Te3Se in P4/mmm / r2SCAN+rVV10 / R at λ = 450 nm: 97 % / R at λ = 550 nm: 97 % / R at λ = 633 nm: 97 % / R at λ = 650 nm: 97 %
monoclinic Ga2CrMoO6 in C2/c / HSE / ε_∞: 4.20 / RI: 2.05 / optical anisotropy Δn: 0.135 / sub-gap reflectivity R: 0.118 / α_e: 13.9 Å³ per formula unit
triclinic MnPd4Au in P-1 / r²SCAN / cell volume per atom: 15.3 Å³ per atom
Li2MgY3S6 in C2/m / vdW-DF-cx / cell volume per atom: 19.5 Å³ per atom
cubic double perovskite Sr2MgTeO6 / r²SCAN / electron effective mass m_n* (density of states): 0.40 m_e / effective conduction band density of states (300 K): 6.4e+18 cm⁻³ / energy separation to the next conduction band: 2.60 eV / hole effective mass m_p*: 1.9 m_e / density of states effective mass of holes: 5.5 m_e / effective valence band density of states (300 K): 3.2e+20 cm⁻³
tetragonal Pd4Pt4Sn in I4/mmm / r2SCAN+rVV10 / shear modulus: 59 GPa / E: 164 GPa
BaInBi in P3m1 / r2SCAN+rVV10 shifted to the HSE06 gap / static index of refraction (electronic only): 4.72 / ε_∞: 22.3 / n at 589 nm: 3.99 / static electronic birefringence: 0.968 / Δn(589 nm): 0.794 / direct-transition absorption onset at α = 1 × 10⁴ cm⁻¹: 0.69 eV
rhombohedral CsBiF6 in R-3 / r²SCAN (remark: without LO-TO splitting) / highest optical phonon frequency at Γ: 551 cm-1
CuGeF6 in P-1, (10-1) surface, ending in F over 2 F / r²SCAN / offset of the empty surface band minimum below the bulk CBM: 0.66 eV / direction-averaged surface stress (tensile positive): 1.9 N/m
orthorhombic C6H9FO4 in P212121, under 2 GPa / rVV10 (remark: doubtful: the cell isn't fully relaxed) / cell volume per atom: 7.9 Å³ per atom [experimental value: C6H9FO4 (P212121) at ambient pressure: volume = 8.98 Å³/atom (150 K, diffraction)]
rhombohedral Sb2Te3, [1-100], [11-20] shear strain component = +3.6% / rVV10 / lowest optical phonon frequency at Γ (imaginary shown as negative): 42.13 cm-1
tetragonal CeNiP2 in I-4m2 / r²SCAN / cell volume per atom: 17.1 Å³ per atom
Li3Sc3ZrSe8 in R-3m / r2SCAN + SOC / spin-orbit splitting energy Δ_0 of the valence band: 0.44 eV / valence-band spin-splitting energy: 0.00 meV / k-linear spin-splitting coefficient of the valence band: 0.00 eV Å / spin splitting Δ_CB: 0.00 meV / CB spin-splitting coefficient α: 0.00 eV Å
rhombohedral CdIn4P4Se in R3m, hole-type charge carriers / HSE06 + SOC / highest power factor normalised by the relaxation time at room temperature: 5.0 ×10¹⁰ W/(m K² s) / highest power factor normalised by the relaxation time at 600 K: 17 ×10¹⁰ W/(m K² s) / highest power factor normalised by the relaxation time at 900 K: 32 ×10¹⁰ W/(m K² s)
tetragonal SrNbRuAs2 in I-4m2 / r²SCAN / cell volume per atom: 21.2 Å³ per atom
orthorhombic CaAu3Sn2 in Pnma / r²SCAN / E_f: -0.41 eV atom⁻¹
BaTiO3/LaxY1−xScO3 (x = 0.5) heterojunction, pseudomorphic on SrTiO3(001) / a dielectric-dependent hybrid + SOC / valence-band offset (BaTiO3 minus La0.5Y0.5ScO3): 0.094 eV / calculated E_g(BaTiO3): 3.203 eV / calculated E_g(La0.5Y0.5ScO3): 6.366 eV
orthorhombic RbSeO3F in Pnma / HSE / calculated E_gap: 5.67 eV
LaPtI in P-3m1, +2.25% biaxial strain in the (0001) plane, other dimensions held / r2SCAN+D3(BJ) (remark: without LO-TO splitting) / highest optical phonon frequency at Γ: 163 cm-1
orthorhombic HfPdAu2 in Pmmn / r²SCAN / average Bader volume of Hf: 12.6 Å^3 / average Bader volume of Pd: 17.1 Å^3 / average Bader volume of Au: 19.6 Å^3
tetragonal TaPd9Ga2 in P4/mmm / r²SCAN / shear modulus: 68 GPa / E: 182 GPa
monoclinic Sc2Mo in C2/m / r²SCAN / bulk modulus B_0: 81 GPa
tetragonal Cu4AuZn8 in I4/mmm / r²SCAN / bulk modulus B_0: 111 GPa
K2ZnSnF6 in R-3 / r2SCAN + SOC / valence-band spin-splitting energy: 0.00 meV / k-linear spin-splitting coefficient of the valence band: 0.00 eV Å / spin splitting Δ_CB: 0.00 meV / CB spin-splitting coefficient α: 0.00 eV Å
V8N in P42/mnm / r2SCAN+DMFT at 600 K / spectral weight on magnetic ions normalised to the total at the poorer edge of the DMFT energy gap, assigned 0 if there is no gap or a broad band sets it: 0.00 %
tetragonal BaAg2Si2 in I4/mmm, -1% (110) biaxial strain / optB88-vdW / average DOS within approximately ±0.2 eV of the Fermi level: 0.378 states/eV per atom / strain energy E_s: 1.698 meV per atom / mean in-plane stress σ_∥ (positive = tensile): -1.212 GPa
stannite-type Cu2ZnSnS4, hole-type charge carriers / HSE06 + SOC / maximum power factor per unit relaxation time (PF/τ) for Seebeck magnitudes ≥ 100 μV/K at room temperature: 15 ×10¹⁰ W/(m K² s)
orthorhombic Mo3B4 in Immm / r2SCAN-L / average DOS within approximately ±0.2 eV of the Fermi level: 0.448 states/eV per atom
orthorhombic MgSc2O4 in Cmce / DFT-LDA / calculated lowest direct bandgap: 3.409 eV
I-42m Cu2ZnGeSe4(103) on I-42d CuGaSe2(103), fit 2 / r2SCAN+rVV10 with HSE06 band edges / valence-band offset (Cu2ZnGeSe4 minus CuGaSe2): 0.151 eV / conduction-band offset (Cu2ZnGeSe4 minus CuGaSe2): -0.418 eV
F-43m GaAs(110) on F-43m BeTe(110) / r2SCAN+rVV10 (remark: this method missed its lab check) / conduction-band offset (GaAs minus BeTe): -0.92 eV
rhombohedral Au4In3Sn3Sb2 in R3m, -0.5% (0001) biaxial strain / GGA-PBEsol / calculated E_gap: 0.00 eV